| Formula | Symmetry | Case | Functional | Remark | Result | experiment |
|---|---|---|---|---|---|---|
| C19H15FO2 | P-1 | - | r2SCAN+rVV10 | - | energy separation ΔE to the next valence band 0.01 eV | - |
| ZrNb | Pm-3m | - | r2SCAN | - | density 7.562 g cm⁻³; nearest-neighbor distance averaged over all atoms 2.972 angstrom; a-axis length 3.432 angstrom; mean distance between the zirconium site and the 8 closest atoms 2.972 angstrom | - |
| Ni5Pb | R32 | - | HSE06 | doubtful: the run may have ended in a false, metastable or unconverged electronic or spin state; without LO-TO splitting | top zone-centre optical mode 478 cm^-1 | - |
| Na2Sr2Tl | I4/mmm | - | r2SCAN | - | unscreened plasma energy of the conduction electrons 4.00 eV; smallest principal Drude plasma energy ħω_p 3.84 eV; lowest plasmon frequency 6.61 eV; plasmonic figure of merit −ε′/ε″ at 633 nm 1.6; solar absorptance at zero transmittance 29 %; visible light transmission (VLT) through a 10 nm film 61 % | - |
| SiTe | Cmc21 | - | r2SCAN with spin–orbit coupling | The undoped crystal's own electrons and holes change the coefficient by 10 μV/K or more up to 10¹⁸ per cm³ at 600 K and up to 10¹⁹ at 900 K, and the second set's often at heavier doping and lower temperature too. Those values, of which some even have their sign reversed, hang on the gap, and on giving electrons and holes the same relaxation time. r2SCAN usually makes a gap too narrow. HSE06 gives these bands a gap of 0.91 eV | Seebeck coefficient at zero doping and T = 300 K -386 μV K⁻¹; Seebeck coefficient at zero doping and T = 600 K -222 μV K⁻¹; Seebeck coefficient at zero doping and T = 900 K -156 μV K⁻¹ | - |
| Eu3Mn2CmO8 | Amm2 | recoil-free γ-ray resonance absorption by europium-151 | r2SCAN | - | mean isomer shift δ with respect to EuF3 -7.5 mm/s | - |
| ZnO | P3m1 | -2.4% biaxial strain in the (0001) plane | PBEsol | - | total energy per atom referenced to zero strain 9.906 meV/atom; avg. in-plane stress (+ = tension) -5.625 GPa | - |
| NaCuMnTeSe | P3m1 | 1 + 1 superlattice | BEEF-vdW | doubtful: the gap is so narrow that the bands may be inverted | effective mass of electrons 0.09 mₑ | - |
| Cu3Co3Te2O16 | P1 | - | r2SCAN+U shifted to the HSE06 gap | - | calculated absorption onset relative to the band gap 0.05 eV; photon energy at which the direct absorption coefficient reaches 10 μm⁻¹ 1.63 eV; 589 nm absorption coefficient due to k-conserving transitions 23 per μm; η_max of an ideal 0.5 μm thick solar cell (direct transitions only) 29.6 % | - |
| Ti6Pd5Au | Immm | - | r2SCAN | - | elastic stiffness C11 201 GPa; elastic stiffness C12 131 GPa; elastic stiffness C13 144 GPa; elastic stiffness C22 256 GPa; elastic stiffness C23 132 GPa; elastic stiffness C33 201 GPa | - |
| AgGaSnTe4 | I-4 | - | r2SCAN+rVV10 and r2SCAN | - | highest thickness-shear piezoelectric coupling K² 1.4 %; largest thin-film piezoelectric coefficient e31,f 0.23 C/m²; largest energy harvesting figure of merit e31,f²/ε 0.42 GPa | - |
| CuAu | Pmma | - | EAM (force field) | - | V/N 14 Å³/atom | CuAu (P4/mmm): volume = 14.39 Å³/atom (diffraction) |
| RbYHgTe3 | Cmcm | - | r2SCAN+rVV10 | - | calculated direct band gap 1.26 eV; calculated band gap in the presence of spin-orbit coupling 1.05 eV | - |
| LaBiRuAlO6 | R3 | - | r2SCAN+D3(BJ) | - | magnetization M 0.1 μB/atom | - |
| CaLa2Cu3 | P4/mmm | Ce-on-La substitution (Ce_La), 1 in 8 | MACE-MPA-0 (machine-learned potential) | - | substitutional energy 0.3 eV | - |
| CuCdF4 | I4/mcm | - | r2SCAN+U | - | E above hull 0.0 meV/atom; density 5.73 g cm⁻³ | - |